First-principles data

Task: estimate the hybrid DFT (HSE06) result for orthorhombic VO$_{2}$ (vanadium dioxide) in Cmcm.
Answer: volume 11.9 Å³ per atom
As measured, VO2 (P21/c) has a volume of 9.79 Å³/atom (diffraction).

Task: estimate the DFT (r2SCAN) result for Hg2Zn3S2Te3 in Imm2 (+2% uniaxial strain along [100], other dimensions held).
Answer: mean distance to the nearest neighbour 2.574 Å, shortest distance from Te to its first shell of neighbours 2.633 Å and longest distance from Te to its first shell of neighbours 2.816 Å

Task: estimate the r2SCAN shifted to the HSE06 gap result for orthorhombic Sm$_{2}$SiO$_{4}$Se in Pbcm.
Answer: refractive index at 589 nm (along a) 2.27, refractive index at 589 nm (along b) 2.25 and refractive index at 589 nm (along c) 2.24

Task: estimate the DFT (r2SCAN) result for orthorhombic RhSc$_{2}$Y in Pnma.
Answer: shear modulus 18.6 GPa, Young's modulus 51.2 GPa, Poisson ratio 0.38, density 5.03 g/cm³, hydrostatic bulk modulus 69.6 GPa and universal anisotropy index 2.9